formula	symmetry	system	theory	remark	result	measured
Rb₂NiCl₅	I4mm	S_Cl (site 2 of 2), sublattice concentration 1/20	r2SCAN0	-	calculated max. energy gap near EF 1.993 eV; calculated energy of the lowest unoccupied state relative to the highest occupied state 1.993 eV; total magnetization of the cell 5 μB; maximum site-projected spin moment 1.317 μB	-
BaIrAlO6	P312	neutral Ar interstitial, 54-atom cell	DFT-HSE06	-	calculated max. energy gap near EF 0.892 eV; calculated energy of the lowest unoccupied state relative to the highest occupied state 0.892 eV	-
monoclinic zirconia	-	-	r2SCAN+rVV10	-	calculated max. energy gap near EF 4.158 eV; calculated energy of the lowest unoccupied state relative to the highest occupied state 4.158 eV	band gap = 5.5 eV
MgCdZn₂Se₄	P3m1	In_Zn (site 1 of 2), sublattice concentration 1/8	DFT-HSE06	doubtful: the run may have ended in a false, metastable or unconverged electronic or spin state	calculated max. energy gap near EF 1.373 eV; total magnetization of the cell 0.000 μB; maximum site-projected spin moment 0.000 μB	-